| formula | space group | case | measured | theory | result |
|---|---|---|---|---|---|
| hexagonal HfPdSi (hafnium palladium silicide) | P-62m, no. 189 | (10-10) face, 7.6 Å thick | - | PBEsol+DMFT | Sommerfeld coefficient 3.393 mJ/(mol K²) |
| trigonal vanadium hemicarbide (V2C) | P-3m1, no. 164 | - | V2C (phase not stated): standard entropy = 51 J/(mol K) (298 K) | r2SCAN | phonon entropy at 50 K 0.9 J/(mol K); phonon entropy at 100 K 7.2 J/(mol K); phonon entropy at 200 K 27.3 J/(mol K); phonon entropy at 298 K 46.5 J/(mol K); phonon entropy at 600 K 89.7 J/(mol K); phonon entropy at 1000 K 126.0 J/(mol K) |
| orthorhombic intermetallic Zr3Fe | Cmcm, no. 63 | (100) face, 4.9 Å thick | - | PBEsol+DMFT | Sommerfeld coefficient 20.452 mJ/(mol K²) |
| orthorhombic-I hafnium(IV) oxide (HfO2) | - | - | HfO2 (phase not stated): heat capacity = 60.3 J/(mol K) (298 K) | r²SCAN, quasi-harmonic to first order, at constant pressure, with the electrons' part, if any | CP (r²SCAN, T = 300 K) 57.3 J/(mol K) |
| RbCaPu2Cl8 | P2/m | - | - | r²SCAN+rVV10 | E_above_hull 88 meV per atom; cohesive energy 4.22 eV per atom; N(EF) 0.44 per eV per atom; unenhanced Sommerfeld coefficient γ 12.5 mJ/(mol K²); D_calc 4.02 g/cc; SOC-corrected formation energy -2.434 eV per atom |
| tetragonal intermetallic La9Ga4 | I4/m, no. 87 | - | - | r2SCAN | E_above_hull 4 meV per atom; cohesive energy 4.05 eV per atom; N(EF) 0.87 per eV per atom; unenhanced Sommerfeld coefficient γ 26.8 mJ/(mol K²); D_calc 6.34 g/cc |
| MgZr2Rh | P4mm | - | - | PBEsol+DMFT | Sommerfeld coefficient 4.200 mJ/(mol K²) |
| triclinic Mg2Pd6BP | P-1, no. 2 | - | - | r2SCAN | E_above_hull 84 meV per atom; cohesive energy 4.29 eV per atom; N(EF) 0.35 per eV per atom; unenhanced Sommerfeld coefficient γ 8.2 mJ/(mol K²); D_calc 8.05 g/cc |
| monoclinic intermetallic Y4Fe2Ga5 | P2/m, no. 10 | - | - | r2SCAN | E_above_hull 237 meV per atom; cohesive energy 4.03 eV per atom; N(EF) 0.57 per eV per atom; unenhanced Sommerfeld coefficient γ 14.7 mJ/(mol K²); D_calc 5.81 g/cc |
| cubic pyrochlore scandium digermanate (Sc2Ge2O7) | - | - | - | a learned potential, harmonic, at constant volume, without any electrons' part, on a structure that the potential relaxed and DFT didn't | constant-volume heat capacity CV at 298 K (MLIP, harmonic approximation) 194 J/(mol K) |
| orthorhombic BaCr2RuO6 (barium chromium ruthenium oxide) | Cmcm, no. 63 | - | - | PET-OMat, harmonic, at constant volume, on a structure that the potential relaxed and DFT didn't | constant-volume heat capacity CV at 298 K (MLIP, harmonic approximation) 195 J/(mol K) |
| tetragonal intermetallic MgRe2Al | P4mm, no. 99 | - | - | r²SCAN, harmonic | ω_upper/ω_lower of the lowest phonon gap (r2SCAN, 1 if none) 1; r2SCAN-calculated energy of zero-point motion 42.5 meV per atom; S_vib(298 K, r2SCAN) 105.2 J/(mol K) |
| MgGeO3 | R32 | - | MgGeO3 (R-3): linear thermal expansion coefficient = 7.77 10⁻⁶/K (333 K, X-ray powder diffraction); MgGeO3 (phase not stated): standard entropy = 70.5 J/(mol K) (298 K) | r2SCAN | lowest optical phonon frequency at Γ (imaginary shown as negative) 221.8 cm⁻¹; average linear CTE at 300 K 6.725 ×10⁻⁶ K⁻¹; Grüneisen constant γ at 300 K 1.326; isobaric heat capacity Cp at T = 300 K 88.10 J/(mol K); entropy at 298.15 K 67.00 J/(mol K) |
| monoclinic La4Bi2SbP | P2/m, no. 10 | - | - | r²SCAN+rVV10 | E_above_hull 41 meV per atom; cohesive energy 4.99 eV per atom; N(EF) 0.09 per eV per atom; unenhanced Sommerfeld coefficient γ 1.68 mJ/(mol K²); D_calc 6.94 g/cc; SOC-corrected formation energy -1.448 eV per atom |
| monoclinic TlHP2O7 | P21/c, no. 14 | - | - | r2SCAN | phonon entropy at 50 K 24 J/(mol K); phonon entropy at 100 K 65 J/(mol K); phonon entropy at 200 K 138 J/(mol K); phonon entropy at 298 K 198 J/(mol K); phonon entropy at 600 K 338 J/(mol K); phonon entropy at 1000 K 460 J/(mol K) |
| tetragonal BaLaCuO4 (barium lanthanum copper oxide) | I4mm, no. 107 | +3% (001) biaxial strain | - | PBEsol+DMFT | Sommerfeld coefficient 4.816 mJ/(mol K²) |
| orthorhombic intermetallic NiSn | Pmmn, no. 59 | - | - | PBEsol+DMFT | Sommerfeld coefficient 2.030 mJ/(mol K²) |
| monoclinic Bi2CuIrO6 (bismuth copper iridium oxide) | P21/c, no. 14 | - | - | r2SCAN | E_above_hull 103 meV per atom; cohesive energy 4.26 eV per atom; N(EF) 0.26 per eV per atom; unenhanced Sommerfeld coefficient γ 6.1 mJ/(mol K²); D_calc 10.16 g/cc; SOC-corrected formation energy -0.917 eV per atom |
| hexagonal Zr5Sb4 (zirconium antimonide) | P63/mcm, no. 193 | - | - | r2SCAN | isochoric molar heat capacity at 50 K 79.2 J/(mol K); isochoric molar heat capacity at 100 K 161.1 J/(mol K); isochoric molar heat capacity at 200 K 205.2 J/(mol K); isochoric molar heat capacity at 298 K 215.1 J/(mol K); isochoric molar heat capacity at 600 K 222.3 J/(mol K); isochoric molar heat capacity at 1000 K 223.2 J/(mol K) |
| monoclinic Y4SiTe2Se | P2/m, no. 10 | - | - | r²SCAN+rVV10 | E_above_hull 0.0 meV per atom; cohesive energy 5.36 eV per atom; N(EF) 0.36 per eV per atom; unenhanced Sommerfeld coefficient γ 6.80 mJ/(mol K²); D_calc 5.58 g/cc; SOC-corrected formation energy -1.616 eV per atom |
| tetragonal intermetallic Mg2Au2Ga | P4/mbm, no. 127 | - | - | r2SCAN | E_above_hull 80 meV per atom; cohesive energy 3.05 eV per atom; N(EF) 0.28 per eV per atom; unenhanced Sommerfeld coefficient γ 3.30 mJ/(mol K²); D_calc 9.19 g/cc; SOC-corrected formation energy -0.444 eV per atom |
| Ti(AsO4)F | C2/c | - | - | r2SCAN | phonon entropy at 50 K 8.4 J/(mol K); phonon entropy at 100 K 31.5 J/(mol K); phonon entropy at 200 K 84.0 J/(mol K); phonon entropy at 298 K 129.5 J/(mol K); phonon entropy at 600 K 230.3 J/(mol K); phonon entropy at 1000 K 314.3 J/(mol K) |
| SrAcCrO4 | I4mm | - | - | r²SCAN, quasi-harmonic to first order, at constant pressure, with the electrons' part, if any | CP (r²SCAN, T = 300 K) 146.3 J/(mol K) |
| tetragonal intermetallic LaTi5Al4 | P4/mmm, no. 123 | - | - | PBEsol+DMFT | Sommerfeld coefficient 33.74 mJ/(mol K²) |
| GdCo2B6 | Immm | - | - | r²SCAN+DMFT at 600 K with a fixed double counting | minimum of the magnetic-ion character at the VBM and at the CBM (DMFT, 0 if gapless or if the gap is set by a wide band) 0.00 %; electronic heat capacity coefficient by DMFT 6.66 mJ/(mol K²) |
| rhombohedral intermetallic Zr2Ta3Mo | R-3m, no. 166 | - | - | r2SCAN | E_above_hull 45 meV per atom; cohesive energy 6.85 eV per atom; N(EF) 1.25 per eV per atom; unenhanced Sommerfeld coefficient γ 17.70 mJ/(mol K²); D_calc 11.53 g/cc; SOC-corrected formation energy -0.044 eV per atom |
| cubic Mn2TiSb (manganese titanium antimonide) | Fm-3m, no. 225 | - | - | r2SCAN | E_above_hull 77 meV per atom; cohesive energy 3.65 eV per atom; N(EF) 0.31 per eV per atom; unenhanced Sommerfeld coefficient γ 2.92 mJ/(mol K²); D_calc 7.22 g/cc; SOC-corrected formation energy -0.222 eV per atom |
| tetragonal intermetallic Pd4Cu | I4/mmm, no. 139 | - | - | r2SCAN | E_above_hull 4 meV per atom; cohesive energy 4.10 eV per atom; N(EF) 1.29 per eV per atom; unenhanced Sommerfeld coefficient γ 15.15 mJ/(mol K²); D_calc 11.38 g/cc |
| hexagonal intermetallic ZrMn2 | P63/mmc, no. 194 | - | - | r2SCAN | phonon entropy at 50 K 5.1 J/(mol K); phonon entropy at 100 K 25.5 J/(mol K); phonon entropy at 200 K 64.2 J/(mol K); phonon entropy at 298 K 91.2 J/(mol K); phonon entropy at 600 K 141.6 J/(mol K); phonon entropy at 1000 K 179.4 J/(mol K) |
| orthorhombic GeSSe | I212121, no. 24 | - | - | r2SCAN | lowest optical phonon frequency at Γ (imaginary shown as negative) 57.79 cm⁻¹; average linear CTE at 300 K 12.04 ×10⁻⁶ K⁻¹; Grüneisen constant γ at 300 K 0.511; isobaric heat capacity Cp at T = 300 K 68.46 J/(mol K); entropy at 298.15 K 99.33 J/(mol K) |
| trigonal palladium(II) fluorosulfate (PdS2O6F2) | P-3, no. 147 | - | - | r²SCAN+rVV10 | phonon entropy at 50 K 26 J/(mol K); phonon entropy at 100 K 74 J/(mol K); phonon entropy at 200 K 156 J/(mol K); phonon entropy at 298 K 221 J/(mol K); phonon entropy at 600 K 367 J/(mol K); phonon entropy at 1000 K 495 J/(mol K) |
| monoclinic Cu7Ti10S20 (copper titanium sulfide) | Cm, no. 8 | - | Cu0.70TiS2 (alloy, AgCrSe2 (h.t.) type, R-3m): density = 4.04 g/cm³ | r2SCAN | E_above_hull 51 meV per atom; cohesive energy 4.83 eV per atom; N(EF) 0.44 per eV per atom; unenhanced Sommerfeld coefficient γ 38.5 mJ/(mol K²); D_calc 4.02 g/cc |